Simulation summary

When the Au2Se3Sn(111) surface (space group Cc) is calculated with r2SCAN+rVV10 (remark: may be polar), the surface energy σ is 0.3 J m-2.
When cubic O3SrTi (space group Pm-3m) is calculated with vdW-DF3-opt2, the K0 is 182 GPa. Experimentally, O3SrTi (Pm-3m) has a bulk modulus of 177 GPa (cubic perovskite, resonant ultrasound spectroscopy).
When AgAuSb (space group F-43m) is calculated with r²SCAN, the 5p orbital population per Sb atom (occupied states) is 3.6 and the occupied Sb 5p band centre relative to EF is -3.35 eV.
We ran HSE on F2Mn3O4 (space group P-1) and found that its maximum absolute local magnetic moment on Mn (atomic-sphere integration) is 3.39 Bohr magnetons.
When Si2SnSr6 (space group Immm) is calculated with r²SCAN, the theoretical band gap with SOC is 0.00 eV.
When Nb2PtRuSn2 (space group I-42d) is calculated with r²SCAN, the E above hull is 0.0 meV atom⁻¹, the energy of cohesion is 5.76 eV per atom, the mass density is 9.98 g/cm^3 and the formation enthalpy with spin-orbit coupling is -0.528 eV per atom.
When LuO7ScSi2 (space group C2) is calculated with HSE06+BSE (remark: doubtful), the ground-state direct-exciton binding energy is 1.266 eV, the optical gap (lowest bright exciton) is 5.544 eV and the n at 589 nm including e–h interaction is 1.871.
When B4MgNi (space group Cmmm) is calculated with r²SCAN, the unsigned quadrupole coupling constant (QCC) of Ni is 18.8 MHz and the highest NQR transition frequency for Ni is 9.58 MHz.
We ran r²SCAN on CuIn3Sn (space group C2/m) and found that its dNN(Cu–Cu) is 2.52 Å, its distance between the nearest copper and indium atoms is 2.71 Å, its distance between the nearest copper and tin atoms is 2.72 Å and its dNN(In–In) is 3.00 Å.
When BeSe2Zn (space group P3m1) is calculated with r²SCAN, the root-mean-square displacement of Zn along one axis at 298 K is 0.102 Å, the root-mean-square displacement of Be along one axis at 298 K is 0.101 Å and the root-mean-square displacement of Se along one axis at 298 K is 0.086 Å.
When In3Rh2Y2 (space group C2/m) is calculated with r²SCAN, the CIELAB lightness L* is 73, the color coordinate a* is 1, the CIE b* is -4 and the CIELAB chroma C* is 4.
When HfRh2Ti (space group P4/mmm) is calculated with r²SCAN, the Fermi-level spin polarization is 15 %.